DFT results

rutile magnesium fluoride, ε_[001] = -1%, uniaxial by PBEsol+D3 -> volume 11.0 Å³ per atom [expt.: unstrained MgF2 (P42/mnm): volume 10.87 Å³/atom (diffraction)]
SiSe2 (silicon diselenide) in I-42d by PET-MAD-S 1.6 (machine-learned potential) -> volume 26.1 Å³ per atom [expt.: SiSe2 (Ibam): volume 28.28 Å³/atom (diffraction)]
ZnTe in F-43m by PBEsol -> volume 27.9 Å³ per atom [expt.: volume 28.22 Å³/atom (diffraction)]
CuAu-ordered GaP0.5As0.5 in P-4m2, -3% (001) biaxial strain by GFN1-xTB (tight binding) -> volume 22.4 Å³ per atom